[r²SCAN] CoPdSi (F-43m, cubic): min. optical phonon freq. at Γ (imag. as negative) = 245.0 cm-1, direction-averaged CLTE at 300 K = 8.145 ×10⁻⁶ K⁻¹, overall Grueneisen parameter (T = 300 K) = 1.705, molar heat capacity at constant pressure and 300 K = 68.10 J/(mol K), 298.15 K entropy = 78.03 J/(mol K)
[r²SCAN] AlC2Zr (P4/mmm, tetragonal): min. optical phonon freq. at Γ (imag. as negative) = 150.7 cm-1, direction-averaged CLTE at 300 K = 12.33 ×10⁻⁶ K⁻¹, α⊥c(300 K) = 12.91 ×10⁻⁶ K⁻¹, linear thermal expansion coefficient parallel to the c axis at 300 K = 11.17 ×10⁻⁶ K⁻¹, overall Grueneisen parameter (T = 300 K) = 2.523, molar heat capacity at constant pressure and 300 K = 83.56 J/(mol K)
[PBEsol] cubic perovskite CdCl3Cs: min. optical phonon freq. at Γ (imag. as negative) = 47.85 cm-1, direction-averaged CLTE at 300 K = 22.14 ×10⁻⁶ K⁻¹, overall Grueneisen parameter (T = 300 K) = 1.676, molar heat capacity at constant pressure and 300 K = 125.15 J/(mol K), 298.15 K entropy = 235.50 J/(mol K)
[PET-OMAD-S (machine-learned potential)] Al2Ru (I4/mmm, tetragonal): min. optical phonon freq. at Γ (imag. as negative) = 235.4 cm-1, direction-averaged CLTE at 300 K = 8.956 ×10⁻⁶ K⁻¹, α⊥c(300 K) = 6.363 ×10⁻⁶ K⁻¹, linear thermal expansion coefficient parallel to the c axis at 300 K = 14.14 ×10⁻⁶ K⁻¹, overall Grueneisen parameter (T = 300 K) = 1.690, molar heat capacity at constant pressure and 300 K = 65.94 J/(mol K) [expt.: Al2Ru (orthorhombic TiSi2 type, Fddd): heat capacity 62.01 J/(mol K) (ceramic, 300 K, laser flash)]
[r²SCAN] AuSbSr2 (Fm-3m, cubic): min. optical phonon freq. at Γ (imag. as negative) = 44.66 cm-1, direction-averaged CLTE at 300 K = 20.49 ×10⁻⁶ K⁻¹, overall Grueneisen parameter (T = 300 K) = 1.897, molar heat capacity at constant pressure and 300 K = 101.68 J/(mol K), 298.15 K entropy = 204.60 J/(mol K)
[PBEsol] InPS2Se2 (P1, triclinic): min. optical phonon freq. at Γ (imag. as negative) = 60.06 cm-1, direction-averaged CLTE at 300 K = 15.25 ×10⁻⁶ K⁻¹, overall Grueneisen parameter (T = 300 K) = 0.630, molar heat capacity at constant pressure and 300 K = 135.30 J/(mol K), 298.15 K entropy = 205.38 J/(mol K)
[PBEsol] beta-SiZr (Cmcm, orthorhombic): min. optical phonon freq. at Γ (imag. as negative) = 162.5 cm-1, direction-averaged CLTE at 300 K = 7.130 ×10⁻⁶ K⁻¹, overall Grueneisen parameter (T = 300 K) = 1.532, molar heat capacity at constant pressure and 300 K = 44.42 J/(mol K), 298.15 K entropy = 47.42 J/(mol K) [expt.: SiZr (phase not stated): linear thermal expansion coefficient 8.3 10⁻⁶/K]
[r²SCAN] CaSe2Y (P4/mmm, tetragonal): min. optical phonon freq. at Γ (imag. as negative) = 87.95 cm-1, direction-averaged CLTE at 300 K = 13.11 ×10⁻⁶ K⁻¹, α⊥c(300 K) = 13.07 ×10⁻⁶ K⁻¹, linear thermal expansion coefficient parallel to the c axis at 300 K = 13.19 ×10⁻⁶ K⁻¹, overall Grueneisen parameter (T = 300 K) = 1.666, molar heat capacity at constant pressure and 300 K = 97.88 J/(mol K)
[PBEsol] InN3Sc2 (P2/m, monoclinic): min. optical phonon freq. at Γ (imag. as negative) = 119.3 cm-1, direction-averaged CLTE at 300 K = 8.929 ×10⁻⁶ K⁻¹, overall Grueneisen parameter (T = 300 K) = 1.907, molar heat capacity at constant pressure and 300 K = 120.90 J/(mol K), 298.15 K entropy = 114.06 J/(mol K)
[PBEsol] A15 Nb3Os: min. optical phonon freq. at Γ (imag. as negative) = 127.7 cm-1, direction-averaged CLTE at 300 K = 5.355 ×10⁻⁶ K⁻¹, overall Grueneisen parameter (T = 300 K) = 1.648, molar heat capacity at constant pressure and 300 K = 96.60 J/(mol K), 298.15 K entropy = 128.44 J/(mol K)
[PET-OMAD-S (machine-learned potential)] Mg2NSc6 (Fm-3m, cubic): min. optical phonon freq. at Γ (imag. as negative) = 83.30 cm-1, direction-averaged CLTE at 300 K = 9.899 ×10⁻⁶ K⁻¹, overall Grueneisen parameter (T = 300 K) = 0.974, molar heat capacity at constant pressure and 300 K = 205.38 J/(mol K), 298.15 K entropy = 248.40 J/(mol K)
[PET-OMAD-S (machine-learned potential)] stannite Cu2S4SnZn: min. optical phonon freq. at Γ (imag. as negative) = 72.77 cm-1, direction-averaged CLTE at 300 K = 7.426 ×10⁻⁶ K⁻¹, overall Grueneisen parameter (T = 300 K) = 0.872, molar heat capacity at constant pressure and 300 K = 183.36 J/(mol K), 298.15 K entropy = 257.04 J/(mol K) [expt.: Cu2S4SnZn (I-4): heat capacity 190 J/(mol K) (polycrystal, 295 K, relaxation calorimetry)]